crystal & symmetry & system & measured & theory & volume [A^3/atom] \\
\hline
tetragonal Na$_{2}$HgO$_{2}$ & I4/mmm & -1.5% biaxial strain in the (001) plane & unstrained Na2HgO2 (I4/mmm): volume 15.58 Å³/atom (diffraction) & PBEsol & 15 \\
orthorhombic Na$_{3}$Pd$_{4}$As$_{4}$ & Pmmm & - & - & r²SCAN & 20 \\
orthorhombic TlSH & Cmcm & - & - & r2SCANh & 22 \\
tetragonal RbLiI$_{2}$ & P4/mmm & - & - & rev-vdW-DF2 & 41 \\